{"compound": "monoclinic manganese chromium oxide MnCrO₂", "space_group": "C2/c, no. 15", "system": "transition: Curie", "method": "PBE force theorem, mean field", "mean-field Curie temperature by the force theorem [K]": 797}
{"compound": "diamond cubic Si", "space_group": "Fd-3m", "method": "PBE", "volume [Å³ per atom]": 20.5, "experimental value": "volume 20.02 Å³/atom (300 K, diffraction)"}
{"compound": "3C-silicon carbide", "space_group": "F4̄3m, no. 216", "system": "-2.4% equibiaxial strain in (001)", "method": "revTPSS", "energy relative to the unstrained cell [meV/atom]": 16.88, "mean in-plane stress, positive in tension [GPa]": -11.18}
{"compound": "indium nitride", "method": "PBEsol on HSE06 bands + spin-orbit coupling", "electron mobility at 300 K (mean over directions) [cm²/(V s)]": 4897, "electron mobility at 300 K (in the basal plane) [cm²/(V s)]": 5119, "electron mobility at 300 K (along c) [cm²/(V s)]": 4451, "hole mobility at 300 K (mean over directions) [cm²/(V s)]": 51.41, "hole mobility at 300 K (in the basal plane) [cm²/(V s)]": 56.56, "hole mobility at 300 K (along c) [cm²/(V s)]": 41.12, "experimental value": "electron mobility 3200 cm²/(V s) (wurtzite, 298 K, low doping), electron mobility 3100 cm²/(V s) (300 K, Hall mobility, relatively pure samples), electron mobility 3100 cm²/(V s) (300 K), hole mobility 30 cm²/(V s) (wurtzite, 300 K)"}
{"compound": "orthorhombic LiAlSiO₄", "space_group": "Pna2₁, no. 33", "method": "HSE06", "energy of formation [eV per atom]": -2.90, "experimental value": "LiAlSiO4 (eucryptite): formation enthalpy -507.1 kcal/mol (298 K)"}
{"compound": "orthorhombic rubidium gold arsenide Rb₂AuAs", "space_group": "Cmcm, no. 63", "method": "HSEsol", "calculated band gap [eV]": 1.47}
{"compound": "tetragonal Cs₂PdAt₆", "space_group": "I4/mmm, no. 139", "method": "r2SCAN+rVV10", "net moment [μB per atom]": 0.00}
{"compound": "Sc2NS", "space_group": "P63/mmc", "method": "a learned potential, which relaxed it where DFT didn't", "volume, as a learned potential alone relaxes it [Å³ per atom]": 14.10, "formation energy, as a learned potential alone relaxes it [eV per atom]": -2.086, "energy above rivals, as a learned potential alone relaxes it [meV per atom]": 21}
{"compound": "rhombohedral gallium rhodium fluoride GaRhF₆", "space_group": "R3̄, no. 148", "method": "r2SCAN, with faces that PET-OMat relaxed and DFT didn't", "formation energy of a 5 nm particle, from slabs that a learned potential alone relaxed [eV per atom]": -2.265}
{"compound": "rhombohedral SrHf(BO₃)₂", "space_group": "R3̄c, no. 167", "method": "DD-r2SCANH with spin-orbit coupling", "calculated band gap [eV]": 8.84}
{"compound": "rhombohedral ordered In₀.₅Sc₀.₅N", "space_group": "R3m, no. 160", "method": "PBEsol", "bulk modulus [GPa]": 142}
{"compound": "delafossite copper gallium oxide", "space_group": "R3̄m, no. 166", "system": "+2% equibiaxial strain in (0001)", "method": "PET-OMAD-S (machine-learned potential)", "mean lattice thermal conductivity at 300 K [W/(m K)]": 12.32, "lattice thermal conductivity across the c axis at 300 K [W/(m K)]": 9.055, "lattice thermal conductivity along the c axis at 300 K [W/(m K)]": 18.84, "mean lattice thermal conductivity at 300 K with a single isotope of each element [W/(m K)]": 12.46}
{"compound": "rhombohedral boron sulfide", "space_group": "R3̄c, no. 167", "method": "r2SCAN", "net moment [μB per atom]": 0.00}
{"compound": "cubic lithium copper cobalt oxide LiCuCo₄O₈", "space_group": "F4̄3m, no. 216", "method": "r2SCAN", "density [g/cm³]": 5.68, "cohesive energy [eV/atom]": 4.73, "states at Fermi level [per eV per atom]": 0.515}
{"compound": "cubic rubidium manganese vanadium fluoride Rb₂MnVF₆", "space_group": "Fm3̄m, no. 225", "method": "r2SCAN+U", "calculated least direct gap [eV]": 3.04}
{"compound": "monoclinic Eu₂VI₄Br₂", "space_group": "C2/m, no. 12", "method": "PBE", "largest atomic moment [μB]": 6.85, "magnetisation [T]": 0.51, "lead of parallel spins over the best other order [meV per magnetic atom]": 0.0}
{"compound": "MnZn2As2", "space_group": "P-3m1", "method": "r2SCAN", "energy of formation [eV per atom]": -0.25}
{"compound": "monoclinic vanadium diphosphide", "space_group": "C2/m, no. 12", "method": "r2SCAN", "density [g/cm³]": 4.59, "energy above competing phases [meV/atom]": -4, "cohesive energy [eV/atom]": 4.47, "states at Fermi level [per eV per atom]": 0.11, "experimental value": "density 4.557 g/cm³ (X-ray)"}
{"compound": "anatase titanium dioxide", "method": "GFN1-xTB (tight binding)", "volume [Å³ per atom]": 10.2, "experimental value": "volume 11.17 Å³/atom (diffraction)"}
{"compound": "cubic barium fluoride", "system": "at 10 GPa", "method": "PBEsol+D3(BJ)", "calculated smallest direct gap [eV]": 7.616, "experimental value": "BaF2 (Fm-3m) at ambient pressure: smallest direct gap 11.0 eV (far-UV reflectance)"}
{"compound": "rhombohedral ordered Al₀.₅Ga₀.₅P", "space_group": "R3m, no. 160", "method": "r2SCAN", "volume [Å³ per atom]": 20.4}
{"compound": "monoclinic bismuth oxyselenide", "space_group": "C2/m, no. 12", "method": "HSE06+D3", "net moment [μB per atom]": 0.00}
{"compound": "H₃CO–Si(O)(O)–Si(O)(O)–PH₂ dimer on a surface strained by +1.5%", "method": "PBE", "strain and crowding energy [eV per dimer]": 1.51, "ionisation energy [eV]": 3.99}
{"compound": "trigonal calcium zinc antimonide CaZn₂Sb₂", "space_group": "P3̄m1, no. 164", "system": "-1% equibiaxial strain in (0001)", "method": "SevenNet-l3i5 (machine-learned potential)", "volume [Å³ per atom]": 26.0, "experimental value": "unstrained CaZn2Sb2 (P-3m1): volume 25.50 Å³/atom (diffraction)"}